{"formula": "cubic ZnSc2Se4", "sg": "Fd-3m", "xc": "r2SCAN+rVV10", "D_calc [g/cm³]": 4.76, "E_compound − E_competing phases [meV atom⁻¹]": 14, "E_coh per atom [eV per atom]": 4.62}
{"formula": "rhombohedral Y8ZrN6", "sg": "R-3", "xc": "r2SCAN+rVV10", "D_calc [g/cm³]": 5.53, "E_compound − E_competing phases [meV atom⁻¹]": 60, "E_coh per atom [eV per atom]": 6.22, "DOS at E_F [per eV per atom]": 0.31}
{"formula": "cubic UCo2", "sg": "Fd-3m", "xc": "DFT-PBEsol", "D_calc [g/cm³]": 14.94, "mean nearest-neighbour distance [Å]": 2.548, "a-axis lattice constant [Å]": 6.815, "mean first-shell distance at the Co site [Å]": 2.588, "measured": "density 13.83 g/cm³ (C15), a = 6.99 Å"}
{"formula": "trigonal Rh4NiCu5", "sg": "P3m1", "xc": "DFT-PBEsol", "D_calc [g/cm³]": 10.58, "mean nearest-neighbour distance [Å]": 2.549, "a-axis lattice constant [Å]": 2.608, "lattice parameter c [Å]": 20.99, "avg. NN distance at the Rh site (12 neighbors) [Å]": 2.615}
{"formula": "Sr3V2O8", "sg": "R-3m", "xc": "DFT (r2SCAN)", "D_calc [g/cm³]": 4.48, "E_compound − E_competing phases [meV atom⁻¹]": -89, "E_coh per atom [eV per atom]": 5.99}
{"formula": "monoclinic NbPtS2Se2", "sg": "Cm", "xc": "r2SCAN+D3(BJ)", "D_calc [g/cm³]": 6.866, "mean nearest-neighbour distance [Å]": 2.431, "a-axis lattice constant [Å]": 13.12, "unit-cell edge length b [Å]": 3.503, "lattice parameter c [Å]": 6.001, "conventional unit cell angle β [degrees]": 116.6}
{"formula": "orthorhombic NdMn4Si2", "sg": "Cmmm", "xc": "DFT (r2SCAN)", "D_calc [g/cm³]": 5.77, "E_compound − E_competing phases [meV atom⁻¹]": 28, "DOS at E_F [per eV per atom]": 0.60}
{"formula": "orthorhombic La2CdO4", "sg": "Pnma", "xc": "DFT (r2SCAN)", "D_calc [g/cm³]": 5.87, "E_compound − E_competing phases [meV atom⁻¹]": 82, "E_coh per atom [eV per atom]": 5.81}
{"formula": "rhombohedral Hf3N4", "sg": "R-3m", "xc": "DFT (r2SCAN)", "D_calc [g/cm³]": 10.40, "E_compound − E_competing phases [meV atom⁻¹]": 75, "measured": "Hf3N4 (cubic (c-Hf3N4), I-43d): density 13.06 g/cm³"}
{"formula": "monoclinic RaRhCuH6", "sg": "P21/c", "xc": "DFT (r2SCAN)", "D_calc [g/cm³]": 6.60, "E_compound − E_competing phases [meV atom⁻¹]": -10, "E_coh per atom [eV per atom]": 3.12}
{"formula": "Ir3Fe3Pd", "sg": "Cmcm", "xc": "DFT (r2SCAN)", "D_calc [g/cm³]": 14.81, "mean nearest-neighbour distance [Å]": 2.573, "a-axis lattice constant [Å]": 3.866, "unit-cell edge length b [Å]": 25.43, "lattice parameter c [Å]": 3.879, "avg. NN distance at the Pd site (12 neighbors) [Å]": 2.699}
{"formula": "monoclinic Ca2HfRuO6", "sg": "P21/c", "xc": "DFT (r2SCAN)", "D_calc [g/cm³]": 6.29}